DFT results

We ran r2SCAN on glassy Zr58Pd8N34 (remark: a learned potential made the glass; some cells are partly ordered) and found that its vibrational entropy at 300 K is 3.19 k_B per atom and its zero-point energy is 48.4 meV/atom.
We ran r2SCAN+rVV10 on glassy Si0.72Y0.28O0.572N0.858 (remark: a learned potential made the glass) and found that its vibrational entropy at 300 K is 1.70 k_B per atom and its zero-point energy is 96.5 meV/atom.
We ran r2SCAN on NiPt [P2/m] and found that its energy above hull is 30 meV/atom, its cohesive energy is 5.27 eV/atom, its states at Fermi level is 0.58 per eV per atom, its unenhanced Sommerfeld coefficient is 2.72 mJ/(mol K²), its density is 15.8 g/cm³ and its formation energy with spin-orbit coupling is -0.092 eV/atom. Experimentally, NiPt (P4/mmm) has a formation enthalpy of -19 kJ/mol (298 K, calorimetry). Experimentally, Pt0.5Ni0.5 (alloy, disordered fcc, Fm-3m) has a Sommerfeld coefficient of 12.81 mJ/(mol K²) (polycrystal, disordered, low-temperature specific heat).
When Mg3CdTe4 [P-4m2] is calculated with r2SCAN+rVV10, harmonic, at constant volume, the harmonic heat capacity at 298 K by r2SCAN is 188.8 J/(mol K).
When Na2LuMoO4(PO4) [Ibca] is calculated with r2SCAN, the vibrational entropy (50 K) is 38 J/(mol K), the vibrational entropy (100 K) is 99 J/(mol K), the vibrational entropy (200 K) is 211 J/(mol K), the vibrational entropy (298 K) is 298 J/(mol K), the vibrational entropy (600 K) is 485 J/(mol K) and the vibrational entropy (1000 K) is 640 J/(mol K).
When Y2Cr2CSi2 [C2/m] is calculated with PBEsol+DMFT, the electronic heat capacity coefficient γ is 8.960 mJ/(mol K²).
We ran r2SCAN+U on BiPtCr2O8 [Cmmm] and found that its energy above hull is 75 meV/atom, its states at Fermi level is 0.13 per eV per atom, its unenhanced Sommerfeld coefficient is 3.8 mJ/(mol K²), its density is 7.99 g/cm³ and its formation energy with spin-orbit coupling is -1.453 eV/atom.
When CoNiAgIr [Pmm2] (+1% uniaxial strain along [010], other dimensions held) is calculated with PBEsol+DMFT, the electronic heat capacity coefficient γ is 67.12 mJ/(mol K²).
We ran r2SCAN on Ag3Ga11 [Cm] and found that its energy above hull is 95 meV/atom, its cohesive energy is 2.75 eV/atom, its states at Fermi level is 0.23 per eV per atom, its unenhanced Sommerfeld coefficient is 7.7 mJ/(mol K²) and its density is 6.81 g/cm³.
We ran r2SCAN on V3S4 [C2/m] and found that its energy above hull is 0.0 meV/atom, its cohesive energy is 4.99 eV/atom, its states at Fermi level is 0.07 per eV per atom, its unenhanced Sommerfeld coefficient is 1.19 mJ/(mol K²) and its density is 4.01 g/cm³.
When HfZrPt4Ni2 [I4/mmm] is calculated with PBEsol+DMFT, the electronic heat capacity coefficient γ is 4.856 mJ/(mol K²).
We ran r2SCAN+rVV10 on Tl4Ce3MnSe8 [R-3m] and found that its energy above hull is 22 meV/atom, its cohesive energy is 4.30 eV/atom, its states at Fermi level is 0.89 per eV per atom, its unenhanced Sommerfeld coefficient is 33.6 mJ/(mol K²) and its density is 6.86 g/cm³.
We ran r2SCAN+U on cubic RbNiF3 [Pm-3m] and found that its isochoric heat capacity (50 K) is 22.0 J/(mol K), its isochoric heat capacity (100 K) is 60.5 J/(mol K), its isochoric heat capacity (200 K) is 98.5 J/(mol K), its isochoric heat capacity (298 K) is 111.0 J/(mol K), its isochoric heat capacity (600 K) is 121.0 J/(mol K) and its isochoric heat capacity (1000 K) is 123.5 J/(mol K).
We ran r2SCAN+rVV10, harmonic, at constant volume on ThOSe [P4/nmm] and found that its harmonic heat capacity at 298 K by r2SCAN is 66.9 J/(mol K). As measured, it has a heat capacity of 72.65 J/(mol K) (PbFCl type, 298.15 K, calorimetry).
When BaSrNi2O6 [Fm-3m] is calculated with PBEsol+DMFT, the electronic heat capacity coefficient γ is 5.35 mJ/(mol K²).
When amorphous 29.9Ta2O5-49.4TiO2-20.8GeO2 (mol%) is calculated with r2SCAN+rVV10 (remark: a learned potential made the glass), the vibrational entropy at 300 K is 2.26 k_B per atom and the zero-point energy is 74.5 meV/atom.
When Ca3Ni2P3 [Cmcm] is calculated with r2SCAN, the energy above hull is 98 meV/atom, the cohesive energy is 4.22 eV/atom, the states at Fermi level is 0.45 per eV per atom, the unenhanced Sommerfeld coefficient is 8.40 mJ/(mol K²) and the density is 3.77 g/cm³.
When Cu2PdSnS4 [I-42m] is calculated with r2SCAN, the energy above hull is 120 meV/atom, the cohesive energy is 3.70 eV/atom, the states at Fermi level is 0.70 per eV per atom, the unenhanced Sommerfeld coefficient is 13.28 mJ/(mol K²), the density is 5.03 g/cm³ and the formation energy with spin-orbit coupling is -0.330 eV/atom.
We ran r2SCAN+rVV10 on Sr2SnS4 [Ama2] and found that its isochoric heat capacity (50 K) is 56.0 J/(mol K), its isochoric heat capacity (100 K) is 107.1 J/(mol K), its isochoric heat capacity (200 K) is 149.1 J/(mol K), its isochoric heat capacity (298 K) is 161.7 J/(mol K), its isochoric heat capacity (600 K) is 171.5 J/(mol K) and its isochoric heat capacity (1000 K) is 173.6 J/(mol K).
When MgMo4Ir5 [P4/mmm] is calculated with r2SCAN, the energy above hull is 22 meV/atom, the cohesive energy is 6.32 eV/atom, the states at Fermi level is 0.50 per eV per atom, the unenhanced Sommerfeld coefficient is 11.8 mJ/(mol K²), the density is 15.36 g/cm³ and the formation energy with spin-orbit coupling is -0.326 eV/atom.
When Sc2Mg2Ti [I4/mmm] is calculated with r2SCAN, the energy above hull is 14 meV/atom, the cohesive energy is 3.25 eV/atom, the states at Fermi level is 0.47 per eV per atom, the unenhanced Sommerfeld coefficient is 5.50 mJ/(mol K²) and the density is 2.77 g/cm³.
We ran PBEsol+DMFT on TaCo2Al [Fm-3m] and found that its electronic heat capacity coefficient γ is 20.212 mJ/(mol K²).
When Sc2Rh3In [P-3m1] is calculated with r2SCAN, the energy above hull is 8 meV/atom, the cohesive energy is 5.43 eV/atom, the states at Fermi level is 0.19 per eV per atom, the unenhanced Sommerfeld coefficient is 2.64 mJ/(mol K²) and the density is 8.67 g/cm³.
When Li2PdH6 [Fm-3m] (element: Li) is calculated with a learned potential, harmonic, at constant volume, without any electrons' part, on a structure that the potential relaxed and DFT didn't, the harmonic heat capacity at 298 K by a learned potential is 115.2 J/(mol K).
We ran r2SCAN+rVV10 on 1T-SiTe2 and found that its vibrational entropy (50 K) is 18.9 J/(mol K), its vibrational entropy (100 K) is 47.4 J/(mol K), its vibrational entropy (200 K) is 89.4 J/(mol K), its vibrational entropy (298 K) is 117.0 J/(mol K), its vibrational entropy (600 K) is 168.0 J/(mol K) and its vibrational entropy (1000 K) is 205.8 J/(mol K).
We ran r2SCAN+rVV10 on Rb3Sc2PaTe6 [C2/m] and found that its energy above hull is 19 meV/atom, its cohesive energy is 4.08 eV/atom, its states at Fermi level is 0.64 per eV per atom, its unenhanced Sommerfeld coefficient is 18.1 mJ/(mol K²), its density is 5.30 g/cm³ and its formation energy with spin-orbit coupling is -1.334 eV/atom.
When Ta3Mo4 [R-3m] is calculated with r2SCAN, the energy above hull is 0.0 meV/atom, the cohesive energy is 6.83 eV/atom, the states at Fermi level is 0.44 per eV per atom, the unenhanced Sommerfeld coefficient is 7.21 mJ/(mol K²), the density is 13.32 g/cm³ and the formation energy with spin-orbit coupling is -0.207 eV/atom.
When the (001) surface of Ir8Rh2Co [C2/m] (11.6 Å film) is calculated with PBEsol+DMFT, the electronic heat capacity coefficient γ is 41.32 mJ/(mol K²).
We ran PBEsol+DMFT on TiNbSb [I4mm] and found that its electronic heat capacity coefficient γ is 5.430 mJ/(mol K²).
When TlGdS2 [R-3m] is calculated with r2SCAN+rVV10, the vibrational entropy (50 K) is 32.0 J/(mol K), the vibrational entropy (100 K) is 70.0 J/(mol K), the vibrational entropy (200 K) is 126.0 J/(mol K), the vibrational entropy (298 K) is 162.8 J/(mol K), the vibrational entropy (600 K) is 230.8 J/(mol K) and the vibrational entropy (1000 K) is 281.6 J/(mol K).
When vacancy-ordered double perovskite Cs2PdI6 is calculated with r2SCAN+rVV10, the vibrational entropy (50 K) is 128.7 J/(mol K), the vibrational entropy (100 K) is 252.0 J/(mol K), the vibrational entropy (200 K) is 396.9 J/(mol K), the vibrational entropy (298 K) is 484.2 J/(mol K), the vibrational entropy (600 K) is 639.9 J/(mol K) and the vibrational entropy (1000 K) is 754.2 J/(mol K).
We ran r2SCAN, harmonic on LuSnSbO6 [P312] and found that its ratio of the lowest phonon gap's upper edge to its lower (1 if there is no gap) by r2SCAN is 1.11, its zero-point energy by r2SCAN is 69.6 meV per atom and its vibrational entropy at 298 K by r2SCAN is 167.4 J/(mol K).